Compound, Space group, Case, Functional, Remark, Result, observed
SnPO4, C2/m, -, HSE06, -, average volume per atom 13.6 Å³ per atom, -
amorphous Te–O (33.3 at.% Te and 66.7 at.% O), -, O-site S (S(O)), HSE06, this method failed its lab check; a learned potential made the glass, standard deviation of the (+2/+1) trap level above EV among sites 0.36 eV; standard deviation of the (+1/0) trap level above EV among sites 0.16 eV; standard deviation of the (0/-1) trap level above EV among sites 0.21 eV; standard deviation of the (+2/0) trap level above EV among sites 0.23 eV, -
GdKNaNbO₅, P4/nmm, "(001) surface, terminated by half a plane of K, with O beneath", r²SCAN, -, sphere-integrated magnetisation of the outermost gadolinium atoms 6.89 μ_B, -
CsI₄K₂Tl, P2/m, -, r²SCAN+rVV10, -, calculated Eg 3.79 eV, -
Ba₄InSn₃, Pmm2, -, r²SCAN, -, number of 5s electrons per tin atom in filled states 1.6; mean energy of the filled tin 5s states measured from the Fermi level -6.90 eV; number of 5p electrons per tin atom in filled states 3.6; mean energy of the filled tin 5p states measured from the Fermi level -1.57 eV, -
NaSn₂, C2/m, -, r²SCAN, -, calculated Eg 0.08 eV, -
Al₂AsGaIn₂P₄, Imm2, -, r²SCAN, doubtful, electron effective mass 0.38 m0, -
defect chalcopyrite CdAl2S4, I-4, -, r²SCAN, -, incompressibility 44 GPa, "bulk modulus 44.6 GPa (powder, high-pressure X-ray diffraction)"
AlCuPt₂, P2/m, -2% uniaxial strain along [001], PBEsol, -, average volume per atom 14.0 Å³ per atom, -
SrGa2(P2O7)2, P-1, at 600 K, r²SCAN, -, lattice thermal conductivity κL 1.8 W m-1 K-1; kL (no isotope scattering) 1.8 W m-1 K-1; lattice thermal conductivity κL for 100 nm grains 1.7 W m-1 K-1; thermal diffusivity due to phonons 0.61 mm²/s; constant-volume heat capacity 3.00 MJ/(m³ K); heat-capacity-weighted anharmonic linewidth-to-frequency ratio in percent 4.1, -
AuCuPd₂, P4/mmm, -, HSE06, -, calculated Eg 0.00 eV, -
AsC₂SnTi₄, P-6m2, -, r²SCAN, -, average atomic basin volume of titanium from Bader analysis 9.4 Å^3; average atomic basin volume of tin from Bader analysis 26.3 Å^3; average atomic basin volume of carbon from Bader analysis 13.9 Å^3; average atomic basin volume of arsenic from Bader analysis 20.9 Å^3, -